Laboratory data

C (diamond, Fd-3m, 8 atoms per cell) by measurement -> unit cell volume 47 Å³
BeO (wurtzite, P63mc, Z = 2) by measurement -> unit cell volume 28 Å³
Ta (P-421m, 30 atoms per cell, 295 K, diffraction) by measurement -> unit cell volume 553 Å³
ErMg (CsCl type, Pm-3m, 2 atoms per cell, 298 K) by measurement -> unit cell volume 53 Å³
PuZn2 (Cu2Mg type, Fd-3m, Z = 8, Zn-rich limit) by measurement -> unit cell volume 465 Å³
C14H18Cl2CrN2 (P-1, 37 atoms per cell, 203 K, diffraction) by measurement -> unit cell volume 386 Å³
Li3BP2O8 (P-1, Z = 2, 293 K, diffraction) by measurement -> unit cell volume 279 Å³
MgGa2Se4 (R-3m, hexagonal axes, Z = 3) by measurement -> unit cell volume 526 Å³
Zr5Ge3 (Mn5Si3 type, P63/mcm, Z = 2) by measurement -> unit cell volume 310 Å³
ZnFe2O4 (spinel, Fd-3m, Z = 8, powder, quenched from 1200 C, in ZnO/ZnFe2O4 mixture from natural sphalerite, XRD Rietveld) by measurement -> unit cell volume 600 Å³
C7H7BO3 (Cc, Z = 4, 120 K, diffraction) by measurement -> unit cell volume 691 Å³
H4Pb3C4Br4O4 (Pbcn, Z = 4, 298 K, diffraction) by measurement -> unit cell volume 1300 Å³
Nb5Ge3 (β, Mn5Si3 type, P63/mcm, 16 atoms per cell) by measurement -> unit cell volume 277 Å³
Li8Al6Si6O24Cl2 (sodalite, P-43n, Z = 1) by measurement -> unit cell volume 602 Å³
CaTiO3 (Pnma, Z = 4, diffraction) by measurement -> unit cell volume 223 Å³
Cs2SnI6 (Fm-3m, Z = 4) by measurement -> unit cell volume 1590 Å³
UAl2 (Fd-3m, 24 atoms per cell) by measurement -> unit cell volume 464 Å³
U3Si (I4/mcm, 16 atoms per cell, diffraction) by measurement -> unit cell volume 316 Å³
BH2C2NF4 (P21, 20 atoms per cell, 173 K, diffraction) by measurement -> unit cell volume 233 Å³
YOBr (tetragonal, PbFCl type, P4/nmm, 6 atoms per cell, single crystal) by measurement -> unit cell volume 122 Å³
BaAg2SnS4 (I222, 16 atoms per cell, diffraction) by measurement -> unit cell volume 396 Å³
Na4IrO4 (tetragonal, I4/m, 18 atoms per cell, 300 K, powder XRD) by measurement -> unit cell volume 244 Å³
Al3Ni2 (D5_13 type, P-3m1, 5 atoms per cell) by measurement -> unit cell volume 69 Å³
Ti2P (Fe2P type, P-62m, Z = 3) by measurement -> unit cell volume 135 Å³
WBe2 (hexagonal, P63/mmc, Z = 4) by measurement -> unit cell volume 125 Å³
InGe2H14C3N2O7F (P-1, 60 atoms per cell, 293 K, diffraction) by measurement -> unit cell volume 584 Å³
Ba3LiN (P63/mmc, Z = 2, powder X-ray diffraction) by measurement -> unit cell volume 401 Å³
NH4ReO4 (I41/a, Z = 4) by measurement -> unit cell volume 449 Å³
BaZnF4 (Cmc21, Z = 4, 10 K, synchrotron powder diffraction) by measurement -> unit cell volume 355 Å³
Zr3Ni3Sb4 (I-43d, Z = 4, Guinier powder X-ray diffraction) by measurement -> unit cell volume 745 Å³
Zr2Al4C5 (R3m, hexagonal axes, Z = 3, diffraction) by measurement -> unit cell volume 391 Å³
Os2O3F7 (P21/c, 48 atoms per cell, 133 K, diffraction) by measurement -> unit cell volume 651 Å³